Simulation summary

KB₄F₁₃ (No. 1) | r²SCAN | cell volume per atom 13.3 Å³ per atom
BaTaS3 (P63/mmc) | r²SCAN | ρ 5.82 g/cc | energy relative to the most stable decomposition products -20 meV/atom | cohesion energy 5.50 eV per atom | density of states at the Fermi level 0.23 per eV per atom; vs experimental value: density 5.8 g/cm³ (hexagonal, BaVS3 type)
hexagonal TaB₂ | GGA-PBE | shear modulus 195.8 GPa | Young's modulus (Y) 484 GPa; vs experimental value: shear modulus 228 GPa (powder), Young's modulus 478 GPa (ceramic, 298 K, extrapolated to zero porosity)
(110)-oriented NaCl surface, slab thickness = 10.1 Å | WC (remark: doubtful: it includes the strain energy of another functional's geometry) | γ_surf 0.34 J/m²; vs experimental value: NaCl (Fm-3m): surface energy 0.3 J/m² (in air, splitting)
ThNCl (No. 129) | r²SCAN | ρ 7.97 g/cc | energy relative to the most stable decomposition products -315 meV/atom
Sr₂MgSb₂ (No. 72) | GGA-PBE | cell volume per atom 34.3 Å³ per atom
PbFeO₂F (No. 74) | r²SCAN | largest local moment 3.83 Bohr magnetons | saturation magnetization 0.00 T | energy by which FM order is favored over the best competing order -246 meV per magnetic atom
RbCr₂F₆ (No. 119) | r2SCAN+U | ρ 3.80 g/cc
ordered In₀.₅Ga₀.₅S (No. 186), atomically thin sheet, 2-layer | PBE+D3(BJ) | cleavage energy E_cl 0.30 J/m²
Sr₂NiTaO₆ (No. 225) | r2SCAN+U | computed E_g 0.00 eV
TiSiO₄ (No. 65) | GGA-PBEsol (remark: doubtful) | average electronic part of the relative permittivity 5.740 | long-wavelength index of refraction (isotropic average) 2.396
FeSbS (P21/c) | GGA-PBEsol | ΔE_f -0.49 eV per atom
Al₂NP (No. 156) | LDA | polycrystalline shear modulus in the Voigt-Reuss-Hill approximation 51.26 GPa | E_VRH 134.4 GPa | elastic stiffness constant C11 174.7 GPa | elastic stiffness constant C12 96.00 GPa | elastic stiffness constant C13 72.11 GPa | elastic stiffness constant C33 241.6 GPa
Cs₃SrBr₅ (No. 15), compare: mixture | RPBE | V_0 (RPBE) 51.30 Å³ per atom | ΔE_f (RPBE) -1.923 eV per atom
Bi(TeO3)F (P21/c) | r2SCAN+D4 (remark: without LO-TO splitting) | top zone-centre optical mode 752 cm^-1
CsLuMgO₃ (No. 63) | r2SCAN+rVV10 | cell volume per atom 15.5 Å³ per atom
MoTeSe (Pnma) | r²SCAN | ΔE_f -0.51 eV per atom
LaBiNi₂O₆ (No. 11) | r2SCAN+U | ρ 7.95 g/cc | energy relative to the most stable decomposition products 39 meV/atom
Cu5Mn4F18 (P21/c) | r²SCAN | ΔE_f -2.32 eV per atom
LiZnP (No. 216), at a pressure of 12 GPa | r²SCAN | computed minimum vertical band gap 2.941 eV
anatase TiO₂, ε_biax = +4.5% in the (110) plane | GGA-PBEsol | out-of-plane strain ε_⊥ for the (110) orientation -4.889 %
Na₂Ga₂O(BO₃)₂ (No. 40) | HSE | computed E_g 5.61 eV
Cs₂CuTaS₄ (No. 5) | r2SCAN+rVV10 | computed lowest direct bandgap 2.63 eV
Ni₉Ga (No. 83) | GGA-PBE | B_0 191 GPa
Sr₂NiN₂ (No. 139) | r²SCAN | cell volume per atom 18.1 Å³ per atom
CoTe (No. 194) | GGA-PBEsol | cell volume per atom 16.7 Å³ per atom
MnRhO₄ (No. 113) | r2SCAN+U | ρ 6.25 g/cc | energy relative to the most stable decomposition products 20 meV/atom | density of states at the Fermi level 0.07 per eV per atom
TaNb2CN2 (P3m1) | r²SCAN | cell volume per atom 11.0 Å³ per atom
MgNH (No. 129) | r²SCAN | conduction-band effective mass 0.31 m_0
MgZrNi₂Sb₂ (No. 122) | HSE | computed E_g 0.41 eV
Li(H₂Se)(SeH) (No. 12) | r2SCAN+rVV10 | maximum eigenvalue of the hole effective-mass tensor 12.92 m_0 | VB1–VB2 splitting at the VBM 0.42 eV | closest approach in energy of the next band to the lowest conduction band in the vicinity of the CBM 0.31 eV | closest approach in energy of the top valence band to the next lower band around the VBM 0.00 eV | magnitude of the exchange splitting of the conduction band edge 0.00 eV | absolute VBM offset between spin channels 0.00 eV
SrZnBi₂ (No. 139) | r²SCAN | ΔE_f -0.53 eV per atom